| formula | space group | system | theory | calculated VBM–CBM gap [eV] | observed |
|---|---|---|---|---|---|
| monoclinic BaHfSb2O8 | C2/m | keeping the BaHfAs2O8 lattice | HISS | 5.2 | - |
| monoclinic BaBi2Mo4O16 | C2/c | - | hybrid DFT (HSE06) | 4.0 | - |
| orthorhombic CrCo2 | Pnma | - | vdW-DF | 0.0 | - |
| trigonal Al6P3AsSb2 | P3m1 | +1% uniaxial deformation along [0001], cell otherwise fixed | hybrid DFT (HSE06) | 0.8 | - |
| tetragonal Mg2HgZnSe4 | I-42m | - | hybrid DFT (HSE06) | 2.1 | - |
| tetragonal Zr3Co2Rh | P4/mmm | - | DFT (r2SCAN) | 0.0 | - |
| Nb | Im-3m | - | DFT (r2SCAN) | 0.0 | band gap = 0 eV (a metal, no gap) |
| triclinic C10H12N2O8S2 | P-1 | under biaxial strain of +2% in the (001) plane | HSE06+D3 | 5.1 | - |
| 3R-molybdenum(IV) selenide | - | -0.75% uniaxial strain parallel to [11-20] | r²SCAN+D3(BJ) | 1.0 | MoSe2 (R3m): optical gap = 1.54 eV (nanostructure, 1 layer, photoluminescence) |
| tetragonal CaMg2Au2 | I4/mmm | - | SCAN | 0.0 | - |
| hexagonal lanthanum sesquioxide | P-3m1 | - | hybrid DFT (HSE06) | 5.3 | band gap = 5.4 eV |
| Tl5GaCl8 | F-43m | - | hybrid DFT (HSE06) | 4.2 | - |
| Sc4RhPd5 | C2/m | - | DFT (r2SCAN) | 0.0 | - |
| hexagonal ScAu4Sn | P6/mmm | - | HSEsol | 0.0 | - |
| trigonal BaLaPd2P2 | P-3m1 | at 1.5 GPa | MS0 | 0.0 | - |
| trigonal LaAl2Ge2 | P-3m1 | - | DFT-PBEsol | 0.0 | band gap = 0 eV (a metal, no gap) |
| monoclinic C5H4CoNO3P | P21/c | - | hybrid DFT (HSE06) | 3.7 | - |
| trigonal PbPdTeO6 | P-31c | - | DFT (r2SCAN) | 1.5 | - |
| orthorhombic Yb3O4Br | Cmcm | - | hybrid DFT (HSE06) | 4.5 | - |
| triclinic Mg4Hg2Te3S3 | P1 | - | DFT (r2SCAN) | 1.5 | - |
| tetragonal NiPdGaAl | P4mm | - | DFT (r2SCAN) | 0.0 | - |
| trigonal Hg3ZnS2Te2 | P3m1 | under biaxial strain of -2.4% in the (0001) plane | DFT (r2SCAN) | 0.0 | - |
| Nb4WB6 | Cmmm | - | DFT-PBEsol | 0.0 | - |
| monoclinic C4H8Cl2NpO3 | C2/c | - | hybrid DFT (HSE06) | 3.0 | - |